Calculated properties

When Cu1 Nb3 O8 (space group P21/c) (at 300 K) is calculated with r2SCAN meta-GGA, the lattice thermal conductivity (a) is 1.9 W/(m K), the lattice thermal conductivity (b) is 2.5 W/(m K) and the lattice thermal conductivity (c) is 1.7 W/(m K). We ran r2SCAN meta-GGA on MgGa2SiN4 (space group Pmn21) (temperature: 300, carriers: electrons, doping: 19) and found that its ratio of the best axis's peak power factor with electrons at 300 K by AMSET to the worst axis's at that doping is 1.1, its peak figure of merit with electrons at 300 K for an assumed lattice is 0.16, its electrons' deformation potential is 6.2 eV, its electronic permittivity, as AMSET was given it is 4.7, its static permittivity, as AMSET was given it is 9.0 and its polar phonon's effective energy is 89 meV. When electrons in CsSH (space group I4/m) is calculated with HSE06 with spin–orbit coupling, the highest power factor over relaxation time (with a coefficient of at least 100 microvolt per K, 300 K) is 4.0 ×10¹⁰ W/(m K² s), the highest power factor over relaxation time (with a coefficient of at least 100 microvolt per K, 600 K) is 18 ×10¹⁰ W/(m K² s) and the highest power factor over relaxation time (with a coefficient of at least 100 microvolt per K, 900 K) is 40 ×10¹⁰ W/(m K² s). When B20 cobalt monogermanide (space group P213) (-3.6% biaxial strain in the (001) plane, other dimensions held) is calculated with sX-LDA, the computed band gap is 0.00 eV. When unstrained CoGe (P213) is measured, the band gap is 0 eV (metallic, no gap). When the 119Sn Mössbauer parameters of Ba1 Mg1 Sn1 Sr1 (space group F-43m) is calculated with r2SCAN meta-GGA, the isomer shift against CaSnO3 or SnO2 (Sn) is 2.07 mm/s and the quadrupole splitting (Sn) is 0.00 mm/s. We ran r2SCAN+rVV10 on Nb1 Se2 Te1 (space group P2/m) and found that its mean Bader basin volume (Nb) is 13.3 Å³, its mean Bader basin volume (Te) is 36.7 Å³ and its mean Bader basin volume (Se) is 26.4 Å³. When GeCu2O4 (space group C2/c) (+2.4% uniaxial strain along [100]) is calculated with DFT (PBEsol), the magnetic moment is 0.00 μB/atom. We ran r2SCAN+U on LaFeWO6 (space group Pc) and found that its hole mass (along a) is 3.4 m_e, its hole mass (along b) is 4.7 m_e and its hole mass (normal to the ab plane) is 9.0 m_e. We ran r2SCAN with spin–orbit coupling on positive charge carriers (holes) in O8 Sn1 Sr6 (space group Fm-3m) and found that its highest power factor over relaxation time (300 K) is 29 ×10¹⁰ W/(m K² s), its highest power factor over relaxation time (600 K) is 43 ×10¹⁰ W/(m K² s) and its highest power factor over relaxation time (900 K) is 46 ×10¹⁰ W/(m K² s). We ran r2SCAN meta-GGA on ScGa2AlN4 (space group P3m1) (-4.5% biaxial strain in the (0001) plane) and found that its energy relative to the unstrained cell is 61.75 meV/atom and its mean in-plane stress, positive in tension is -19.55 GPa. When a (101)-oriented Ba2 O4 Rh1 surface (space group I4/mmm) (outermost layer half a plane of O, subsurface Ba) is calculated with r2SCAN meta-GGA, the surface energy is 1.09 J/m2. We ran SevenNet-l3i5 (machine-learned potential) on LiScO2 (space group R-3m) (remark: without LO-TO splitting) and found that its highest zone-center phonon is 808 cm-1.